At the r2SCAN+rVV10 level, an Ag (111)/SrMoO4 (001) (scheelite structure) stack (remark: this method failed a lab check: a work of adhesion's change between two substrates) shows a W_sep of 0.51 J m⁻², an interfacial work of adhesion (bounded above by 2γ of the metal) of 0.51 J m⁻² and a Young contact angle θY of 126 deg.

At the PET-OMat-S (machine-learned potential) level, Ca4ZnAl in P4/mmm, #123 shows a bulk modulus B of 25 GPa.

At the r2SCAN+rVV10 with HSE06 band edges level, antisite zinc on the cadmium sublattice in CdZnSe2 in R3m, #160 (at the allowed chemical potentials that minimize its formation energy) (remark: Its formation energy is below zero at every Fermi level, so either the crystal takes up this defect in bulk, or a competing phase that would limit it isn't listed) shows an E_f(q = 0, EF = E_VBM) of -0.11 eV.

According to GAM, CsKS in P42/mmc, #131 has a minimum optical phonon frequency ω_min at the Γ point (imaginary modes negative) of 49.83 cm⁻¹.

At the r2SCAN+U level, NiPtO4 in Cmmm, #65 shows an absolute local spin moment on Ni including SOC of 1.43 μ_B and an absolute local spin moment on Pt including SOC of 0.41 μ_B.

At the r2SCAN with spin–orbit coupling level, BaLaCuTeS2 in Cmcm, #63 (remark: The undoped crystal's own electrons and holes change the coefficient by 10 μV/K or more up to 10¹⁸ per cm³ at 900 K, and the second set's often at heavier doping and lower temperature too. Those values hang on the gap, and on giving electrons and holes the same relaxation time. r2SCAN usually makes a gap too narrow. HSE06 gives these bands a gap of 1.60 eV) shows a S_undoped(600 K) of -89 uV/K and a S_undoped(900 K) of -126 uV/K.

At the HSE06 with spin–orbit coupling level, electron carriers in Ba2Bi2O5 in P21/c, #14 shows a maximum PF/τ at 300 K of 3.2 ×10¹⁰ W/(m K² s), a maximum PF/τ at 600 K of 8.7 ×10¹⁰ W/(m K² s) and a maximum PF/τ at 900 K of 14 ×10¹⁰ W/(m K² s).

At the OFR2 level, the (110) surface of Pd8Au2Te in C2/m (7.8 Å film) shows a near-Fermi-level density of states (DOS, window half-width ≈ 0.2 eV) of 0.948 states/eV per atom.

At the r²SCAN level, the (111) surface plane of full-Heusler Ru2TiGe (half a plane of Ti termination above Ru) shows an E_surf of 2.93 J m⁻².

At the r²SCAN level, IrSn4 in P3121, #152 (remark: metallic, and in good metals electrons carry most of the heat) shows a bulk modulus divided by modulus of rigidity of 1.84, a P-wave velocity VP of 4.05 km/s, a transverse sound velocity of 2.27 km/s, a Debye sound velocity vD of 2.53 km/s, a ΘD of 263 K and a minimal lattice thermal conductivity (k_min) of 0.59 W m-1 K-1. Experimentally, IrSn4 (P3121) has a Debye temperature of 255 K (single crystal, calorimetric, low-temperature specific heat).

At the r2SCAN+U level, CoAlIrO6 in P-31c, #163 shows a shortest Al–O distance of 1.88 Å, a shortest Ir–O distance of 1.91 Å and a shortest Co–O distance of 2.06 Å.

According to r2SCAN shifted to the HSE06 gap, CsIrS2 in R-3m has a n⊥c (λ = 589 nm) of 3.26 and a refractive index for 589 nm light polarised parallel to the c-axis of 2.59.